Computed values

compound	space group	system	functional	calculated E_gap [eV]	measured
Rb12KO7	R-3	-	r2SCAN+rVV10	0.00	-
Cu3Sn	P63/mmc	sheared by +2.25% between the [1-100] and [11-20] axes	AM05	0.00	unstrained Cu3Sn (Cmcm): band gap 0 eV (metallic, no gap)
Be2Cl8CsU	R-3	-	HSE06	3.47	-
ordered Sc0.25In0.25Al0.5N	P2/m	-	HSE06	3.08	-
MnPRb	P4/nmm	-	HSE06	1.94	-
BaIn2S2Te2	Cccm	-	HSE06	2.51	-
Hg3S5SnZn	R3m	-	HSE12s+SOC	0.87	-
MgRh4Sn3Sr2	P-4m2	-	r2SCAN	0.00	-
Ni2V	Immm	keeping the MoNi2 lattice	WC	0.00	-
Bi2CdS4	R-3m	-	N12-SX	1.69	-
Ga2HfIn	P4/mmm	-	r2SCAN	0.00	-
O3SbZn	R3	-	DD-RSH-CAM with spin-orbit coupling	2.92	-